Calculated properties

r²SCAN + SOC run on Cl6 K1 Sc1 V1 [P-31c, No. 163] finished: mL(V) with spins along the c direction = -0.024 Bohr magnetons, orbital magnetic moment of vanadium with spins along [1 −1 0] = -0.024 Bohr magnetons
r²SCAN+rVV10 run on Br3 Cl5 Pu3 [P-62m, No. 189] finished: heat of formation = -2.21 eV per atom
DFT (r2SCAN) run on Ir2 P1 Sn1 [P2_1/c, No. 14] finished: Sn-site Vzz = 17.5 ×10²¹ V/m², electric field gradient asymmetry η at the tin nucleus = 0.14, P-site Vzz = -5.90 ×10²¹ V/m², electric field gradient asymmetry η at the phosphorus nucleus = 0.82
r²SCAN+rVV10 run on Ag1 Rb1 Te1 [P6_3/mmc, No. 194], 300 K finished: third-order force as a percentage of the second-order force for classical thermal displacements = 28, four-phonon scattering as a percentage of all scattering of heat-carrying phonons = 18, percentage contribution of tunneling to thermal conductivity = 4
DFT (r2SCAN) run on O6 Sr2 V1 W1 [Fm-3m, No. 225] (remark: not the ground state; doubtful) finished: lowest zone-centre optic mode frequency (negative when imaginary) = -83.33 cm^-1
r²SCAN+U run on Br6 I2 In3 U1 [C2/m, No. 12] finished: average volume per atom = 37.9 Å³ per atom
r²SCAN+U run on maricite NaFePO4, 600 K finished: phonon frequency below which 50% of the heat is carried for a grain size of 100 nm = 83 cm^-1, phonon frequency below which 90% of the heat is carried for a grain size of 100 nm = 274 cm^-1
hybrid DFT (HSE06) run on Ag2 Ca1 Ge1 Si1 [I4mm, No. 107], (100) facet, thickness t = 4.3 Å finished: work function φ = 3.67 eV
r²SCAN+rVV10 run on K1 Sc1 Se1 Te1 [R3m, No. 160] finished: one-dimensional rms displacement of K atoms at 0 K = 0.061 Å, one-dimensional rms displacement of Sc atoms at 0 K = 0.049 Å, one-dimensional rms displacement of Te atoms at 0 K = 0.039 Å, one-dimensional rms displacement of Se atoms at 0 K = 0.044 Å
DFT-PBEsol run on Ge3 Pt1 Sr1 [I4mm, No. 107], uniaxial [001] strain of +3.6%, laterally clamped finished: lowest zone-centre optic mode frequency (negative when imaginary) = 86.16 cm^-1
DFT-PBEsol run on Co1 O6 Rh1 Sr1 [P312, No. 149], Rh_i[0], supercell size: 27 atoms, reference: pure elements finished: defect formation energy = -1.93 eV
DFT (r2SCAN) run on Cu1 O1 [P4/mbm, No. 127] (remark: the magnetic order is undecided) finished: largest local moment = 0.62 Bohr magnetons, magnetisation μ0M = 0.28 T, magnitude of the spin polarization at the Fermi level = 29 %, lowest energy among non-FM spin configurations, referenced to FM = -38.8 meV per magnetic atom; vs measured: Cu1 O1 (C2/c): ordered moment 0.64 μB (for Cu)